First-principles data

Crystal; Symmetry; Case; Theory; Remark; Volume [A^3/atom]; lab value
Ga2In3P5; Imm2; -; DFT (r2SCAN); -; 23; -
Al2InNi4Y; C2/m; -; hybrid DFT (HSE06); -; 15; -
CuNaAsO4; I-4; -; MACE-MPA-0 (machine-learned potential); -; 15; CuNaAsO4 (P21/c): volume = 12.06 Å³/atom (293 K, diffraction)
Y2Au2Al3; C2/m; -; DFT (r2SCAN); -; 20; -
Y3Zr2In3; P63/mcm; -; DFT (r2SCAN); -; 27; -
SiGe; P-6m2; -1.5% isotropic strain within the (10-10) plane; Tersoff (force field); -; 21; -
Hf3Si2; P4/mbm; -; r²SCAN+rVV10; -; 18; -
Zn3MgTe4; P-43m; -; HISS; -; 30; -
C15H10O2; P-1; at 0.5 GPa; HSE06+D3(BJ); doubtful: the cell isn't fully relaxed; 9; C15H10O2 (P-1) at ambient pressure: volume = 9.78 Å³/atom (296 K, diffraction)
Sn10PtPd4; R-3m; -; DFT (r2SCAN); -; 23; -
Ru2BaSbP; I4mm; -; r²SCAN-L; -; 23; -
Ni2Fe3; Pmna; -; DFT (r2SCAN); -; 11; -
Ti8MoWCo6; I4/mmm; -; MACE-MPA-0 (machine-learned potential); -; 14; -
Pt4La2CaGe3; P-4m2; -; DFT (r2SCAN); -; 21; -
LuYN2; P-3m1; -; rSCAN; -; 14; -
Ir3Sc2Si5; Ibam; -; DFT (r2SCAN); -; 16; -
NaIn2I3; Immm; -; SevenNet-0 (machine-learned potential); -; 41; -
Ca4K2RbCsSb4; I4mm; -; DFT (r2SCAN); -; 41; -
Rh2V5Nb; P-4m2; -; DFT (r2SCAN); -; 14; -
VTiB2; Amm2; -; DFT (r2SCAN); -; 10; -
Pd3Fe5Mn2; P2/m; -; SevenNet-l3i5 (machine-learned potential); -; 13; -
MnIr2Al3; P4/mmm; -; DFT (PBEsol); -; 13; -
CsKIn2O2; P1; -; hybrid DFT (HSE06); -; 26; -
CuIrScMg; F-43m; -; MACE-MPA-0 (machine-learned potential); -; 16; -